DFT results

formula; symmetry; system; functional; result; measured
LiMn₃O₄; Cmmm; -; r2SCAN meta-GGA; "largest atomic magnetic moment 3.98 μB; saturation magnetization 0.06 T; absolute spin polarisation at the Fermi level 56 %; lowest energy among non-FM spin configurations, referenced to FM -94 meV per magnetic atom"; -
Li₁₇Cr₇O₂₄; C2; -; r2SCAN meta-GGA; "mass density 3.62 g/cm^3; cohesive energy (E_coh) 4.69 eV/atom"; -
iron dioxide (FeO₂); P2₁/c; -; r2SCAN+U; net magnetic moment μ 0.00 μB per atom; -
beta-tin Si; I41/amd; -; PET-OMAD-S (machine-learned potential); "modulus of rigidity (Hill average) 46.27 GPa; VRH-averaged elastic modulus E 122.0 GPa; relative energy (diamond lattice taken as zero) 184.1 meV/atom; polycrystalline Poisson's ratio ν (Hill average) 0.318; longitudinal wave velocity of the polycrystalline aggregate 7.476 km s⁻¹; speed of sound (shear waves, polycrystal) 3.863 km s⁻¹"; Si (Fd-3m): shear modulus 64.5 GPa, Young's modulus 163 GPa (single crystal, listed for {111} crack plane), Poisson's ratio 0.27 (298 K), longitudinal speed of sound 8490 m/s (typical value), transverse speed of sound 5.33 km/s
NaYSe₂; R-3m; (0001) biaxial strain, ε = -2.4%; revPBE; "elastic strain energy 9.245 meV/atom; mean biaxial stress (tension positive) -2.349 GPa"; -
NbRuSb half-Heusler; -; temperature: 300; Boltzmann equation in PBEsol; PBEsol mean lattice thermal conductivity κL at 300 K 21.9 W/mK; -
ScBC; P-6m2; compare: mixture; BEEF-vdW; "BEEF-vdW formation energy -0.602 eV/atom; BEEF-vdW ensemble spread in E_form 0.116 eV/atom; ensemble uncertainty of the reaction energy for formation from the competing phases 60 meV/atom; fraction of ensemble samples in which its formation from the competing phases is energetically favourable 38 %"; -
CaCuO2; P4/mmm; +1% biaxial strain in the (100) plane; DFT (PBEsol); "electron-phonon interaction constant lambda 0.115; mean free path le of conduction electrons at 300 K 29.03 nm"; -
KIrPbH₆; F-43m; -; G₀W₀@r2SCAN (with r2SCAN's spin-orbit coupling added); "calculated lowest direct energy gap at the G0W0 level including spin–orbit interaction 3.34 eV; calculated offset of the smallest direct gap above the band gap in G0W0 with SOC 0.17 eV"; -
calcium molybdate (CaMoO₄); Cmcm; -; r2SCAN meta-GGA; cell volume per atom 14.7 Å³/atom; CaMoO4 (I41/a): volume 12.98 Å³/atom (diffraction)
SrMg2Sb2; P-3m1; -; DFT (PBEsol); bulk elastic modulus 41 GPa; -
LiSrHfPd; P4/nmm; -; r2SCAN meta-GGA; density of states at the Fermi level 0.452 per eV per atom; -
CsCl-type LiHg; Pm-3m; -; PBE+D3; cell volume per atom 17.8 Å³/atom; volume 17.76 Å³/atom (diffraction)
LiCaSb; Pnma; -; r2SCAN meta-GGA; "effective hole mass mh* along the direction of largest mass 0.71 m_0; vertical energy spacing from the valence band edge to the next band below 0.19 eV; smallest vertical gap to the next band up among states near the conduction band edge 0.00 eV; minimum energy spacing between the highest and second-highest valence bands near the band edge 0.12 eV; magnitude of the exchange splitting of the conduction band edge 0.00 eV; splitting between the spin-up and spin-down valence band maxima 0.00 eV"; -
NbMoS₄; C2/m; two-dimensional crystal, 1L; PBE+D3(BJ); energy of cleavage 0.57 J/m²; -
metacinnabar (mercury sulfide); -; -; SCAN; calculated energy gap 0.00 eV; HgS (F-43m): optical gap 0.54 eV (film, absorption edge from transmission and reflection)
MgFeO3; R3; -; r2SCAN+U; cell volume per atom 9.9 Å³/atom; -
KCaBiI₆; P312; -; vdW-DF-cx; "mass density 4.29 g/cm^3; E_hull (compound itself excluded from the hull) 28 meV/atom"; -
AlHfO₂N; Pnma; -; HSE06 hybrid DFT; calculated energy gap 5.40 eV; -
cassiterite (tin dioxide); -; -; DFT (PBEsol); "lowest optical phonon frequency at Γ (imaginary shown as negative) 102.2 cm-1; κl,avg (300 K) 37.19 W/mK; κL (⊥ c, 300 K) 31.37 W/mK; c-axis lattice thermal conductivity at 300 K 48.82 W/mK; orientation-averaged phonon thermal conductivity at 300 K for isotopically pure material 39.16 W/mK"; thermal conductivity 30.3 W/(m K) (ceramic, 311 K, 98% SnO2, bulk density 6.62 g/cm3), thermal conductivity 55 W/(m K) (rutile, in the basal plane), thermal conductivity 51.4 W/(m K) (tetragonal, single crystal, along c, 298 K, laser flash)
CsNaMoO₄; I-4; -; r2SCAN meta-GGA; cell volume per atom 22.3 Å³/atom; -
AgNiAl3; P3m1; -; DFT (PBEsol); "lowest optical phonon frequency at Γ (imaginary shown as negative) 130.6 cm-1; phonon contribution to the basal-plane electrical resistivity at 300 K 5.710 μΩ cm; phonon resistivity ρph parallel to c at T = 300 K 7.877 μΩ cm; electron-phonon interaction constant lambda 0.166; mean free path le of conduction electrons at 300 K 25.71 nm"; -
hafnium silicon telluride (HfSiTe); P4/nmm; -; DFT (PBEsol); cell volume per atom 21.1 Å³/atom; volume 21.84 Å³/atom (diffraction)
LiRh2Ga; Fm-3m; -; DFT (PBE); "mass density 8.91 g/cm^3; E_hull (compound itself excluded from the hull) -88 meV/atom; cohesive energy (E_coh) 4.43 eV/atom; density of states at the Fermi level 0.70 per eV per atom"; -